First-principles data

Within PBEsol, c-BP (remark: without LO-TO splitting) is found to have a highest-frequency Γ mode without LO–TO splitting of 810 cm^-1. When BP (F-43m) is measured, the highest zone-centre phonon is 794 cm⁻¹ (zinc blende, 300 K, Raman scattering).

GdAgSeS in P21 was studied in r2SCAN, where its total magnetic moment per atom equals 0.00 μB per atom.